Calculated properties

r2SCAN meta-GGA gives InMn5Pd6 in #10 a formation energy relative to the convex hull of 32 meV atom⁻¹, an E_coh per atom of 4.11 eV atom⁻¹, a N(EF) of 0.43 per eV per atom, a bare Sommerfeld coefficient of 12.1 mJ/(mol K²) and a mass density of 9.32 g/cc.
r2SCAN meta-GGA gives cubic Laves phase Ir2Np a formation energy relative to the convex hull of 0.0 meV atom⁻¹, an E_coh per atom of 6.92 eV atom⁻¹, a N(EF) of 1.17 per eV per atom, a bare Sommerfeld coefficient of 8.25 mJ/(mol K²), a mass density of 19.04 g/cc and a formation energy E_f calculated with spin–orbit coupling (SOC) of -0.726 eV atom⁻¹. In the lab, it shows a Sommerfeld coefficient of 230.1 mJ/(mol K²) (in the normal state above the Néel temperature).
r2SCAN meta-GGA gives MgPt2Sc2 in #127 a formation energy relative to the convex hull of 19 meV atom⁻¹, an E_coh per atom of 5.31 eV atom⁻¹, a N(EF) of 0.78 per eV per atom, a bare Sommerfeld coefficient of 9.20 mJ/(mol K²), a mass density of 8.80 g/cc and a formation energy E_f calculated with spin–orbit coupling (SOC) of -1.061 eV atom⁻¹.
r2SCAN meta-GGA gives Hf6In5Zn in #65 a formation energy relative to the convex hull of 23 meV atom⁻¹, an E_coh per atom of 4.54 eV atom⁻¹, a N(EF) of 0.60 per eV per atom, a bare Sommerfeld coefficient of 17.0 mJ/(mol K²), a mass density of 11.4 g/cc and a formation energy E_f calculated with spin–orbit coupling (SOC) of -0.239 eV atom⁻¹.
r2SCAN meta-GGA gives Al5La3 in #63 a formation energy relative to the convex hull of 71 meV atom⁻¹, an E_coh per atom of 4.17 eV atom⁻¹, a N(EF) of 0.64 per eV per atom, a bare Sommerfeld coefficient of 12.08 mJ/(mol K²) and a mass density of 4.37 g/cc.
r2SCAN meta-GGA predicts that AuCNb2 in #166 has a formation energy relative to the convex hull of 0.0 meV atom⁻¹, an E_coh per atom of 6.45 eV atom⁻¹, a N(EF) of 0.51 per eV per atom, a bare Sommerfeld coefficient of 4.80 mJ/(mol K²), a mass density of 10.9 g/cc and a formation energy E_f calculated with spin–orbit coupling (SOC) of -0.481 eV atom⁻¹.
r2SCAN meta-GGA predicts that Ba4RhTi3O12 in P3m1 has a formation energy relative to the convex hull of 0.0 meV atom⁻¹, an E_coh per atom of 6.11 eV atom⁻¹, a N(EF) of 0.21 per eV per atom, a bare Sommerfeld coefficient of 9.8 mJ/(mol K²) and a mass density of 6.18 g/cc.
r2SCAN meta-GGA gives AuCaGa in #62 a formation energy relative to the convex hull of 7 meV atom⁻¹, an E_coh per atom of 3.55 eV atom⁻¹, a N(EF) of 0.41 per eV per atom, a bare Sommerfeld coefficient of 2.88 mJ/(mol K²), a mass density of 8.01 g/cc and a formation energy E_f calculated with spin–orbit coupling (SOC) of -0.790 eV atom⁻¹.
r2SCAN meta-GGA gives Ag2Pd9Pt in #123 a formation energy relative to the convex hull of 17 meV atom⁻¹, an E_coh per atom of 4.05 eV atom⁻¹, a N(EF) of 1.14 per eV per atom, a bare Sommerfeld coefficient of 32.4 mJ/(mol K²), a mass density of 12.37 g/cc and a formation energy E_f calculated with spin–orbit coupling (SOC) of -0.021 eV atom⁻¹.
r2SCAN meta-GGA predicts that NSScZr in #160 has a formation energy relative to the convex hull of 103 meV atom⁻¹, an E_coh per atom of 6.31 eV atom⁻¹, a N(EF) of 0.15 per eV per atom, a bare Sommerfeld coefficient of 1.44 mJ/(mol K²) and a mass density of 5.14 g/cc.
r2SCAN+rVV10 predicts that CrNp2Rb2S6 in #12 has a formation energy relative to the convex hull of 64 meV atom⁻¹, an E_coh per atom of 4.69 eV atom⁻¹, a N(EF) of 0.29 per eV per atom, a bare Sommerfeld coefficient of 7.6 mJ/(mol K²), a mass density of 4.86 g/cc and a formation energy E_f calculated with spin–orbit coupling (SOC) of -1.612 eV atom⁻¹.
r2SCAN meta-GGA predicts that Al2GaIr3 in #123 has a formation energy relative to the convex hull of 8 meV atom⁻¹, an E_coh per atom of 6.06 eV atom⁻¹, a N(EF) of 0.22 per eV per atom, a bare Sommerfeld coefficient of 3.18 mJ/(mol K²), a mass density of 14.31 g/cc and a formation energy E_f calculated with spin–orbit coupling (SOC) of -0.802 eV atom⁻¹.
r2SCAN meta-GGA gives MnNi15Zn4 in #123 a formation energy relative to the convex hull of 19 meV atom⁻¹, an E_coh per atom of 4.07 eV atom⁻¹, a N(EF) of 0.65 per eV per atom, a bare Sommerfeld coefficient of 30.6 mJ/(mol K²) and a mass density of 9.01 g/cc.
r2SCAN meta-GGA gives CoNV3 in #63 a formation energy relative to the convex hull of 74 meV atom⁻¹, an E_coh per atom of 5.35 eV atom⁻¹, a N(EF) of 0.62 per eV per atom, a bare Sommerfeld coefficient of 7.25 mJ/(mol K²) and a mass density of 6.78 g/cc.
r2SCAN meta-GGA gives Ti6SiSb2 in P-62m a formation energy relative to the convex hull of 0.0 meV atom⁻¹, an E_coh per atom of 4.85 eV atom⁻¹, a N(EF) of 0.41 per eV per atom, a bare Sommerfeld coefficient of 8.73 mJ/(mol K²), a mass density of 5.80 g/cc and a formation energy E_f calculated with spin–orbit coupling (SOC) of -0.644 eV atom⁻¹.
r2SCAN+rVV10 predicts that Ag3Cl3F in #63 has a formation energy relative to the convex hull of 23 meV atom⁻¹, an E_coh per atom of 2.84 eV atom⁻¹, a N(EF) of 0.36 per eV per atom, a bare Sommerfeld coefficient of 5.88 mJ/(mol K²) and a mass density of 5.20 g/cc.
r2SCAN meta-GGA gives BaMg3Pd in #221 a formation energy relative to the convex hull of 30 meV atom⁻¹, an E_coh per atom of 2.58 eV atom⁻¹, a N(EF) of 0.58 per eV per atom, a bare Sommerfeld coefficient of 6.80 mJ/(mol K²) and a mass density of 3.81 g/cc.
r2SCAN meta-GGA predicts that Ga3Mg3Ru2 in #189 has a formation energy relative to the convex hull of 99 meV atom⁻¹, an E_coh per atom of 3.48 eV atom⁻¹, a N(EF) of 0.50 per eV per atom, a bare Sommerfeld coefficient of 9.44 mJ/(mol K²) and a mass density of 6.16 g/cc.
r2SCAN+rVV10 predicts that Ca2N in #164 has a formation energy relative to the convex hull of 0.0 meV atom⁻¹, an E_coh per atom of 4.00 eV atom⁻¹, a N(EF) of 0.25 per eV per atom, a bare Sommerfeld coefficient of 1.80 mJ/(mol K²) and a mass density of 2.19 g/cc.
r2SCAN meta-GGA predicts that Ca2MgRh3 in #194 has a formation energy relative to the convex hull of 5 meV atom⁻¹, an E_coh per atom of 4.13 eV atom⁻¹, a N(EF) of 0.51 per eV per atom, a bare Sommerfeld coefficient of 7.26 mJ/(mol K²) and a mass density of 6.18 g/cc.
r2SCAN meta-GGA gives Sc3TiCu2 in P4mm a formation energy relative to the convex hull of 104 meV atom⁻¹, an E_coh per atom of 4.18 eV atom⁻¹, a N(EF) of 0.75 per eV per atom, a bare Sommerfeld coefficient of 10.68 mJ/(mol K²) and a mass density of 4.59 g/cc.
r2SCAN meta-GGA predicts that Ga3Ni2Ru in #123 has a formation energy relative to the convex hull of 38 meV atom⁻¹, an E_coh per atom of 4.39 eV atom⁻¹, a N(EF) of 0.34 per eV per atom, a bare Sommerfeld coefficient of 4.74 mJ/(mol K²) and a mass density of 9.46 g/cc.
r2SCAN meta-GGA predicts that Ag3Ga4InLa2 in #115 has a formation energy relative to the convex hull of 42 meV atom⁻¹, an E_coh per atom of 3.50 eV atom⁻¹, a N(EF) of 0.38 per eV per atom, a bare Sommerfeld coefficient of 8.9 mJ/(mol K²) and a mass density of 7.64 g/cc.
r2SCAN meta-GGA predicts that BaBiO4Sr in #107 has a formation energy relative to the convex hull of 88 meV atom⁻¹, an E_coh per atom of 4.69 eV atom⁻¹, a N(EF) of 0.10 per eV per atom, a bare Sommerfeld coefficient of 1.68 mJ/(mol K²), a mass density of 6.70 g/cc and a formation energy E_f calculated with spin–orbit coupling (SOC) of -2.127 eV atom⁻¹.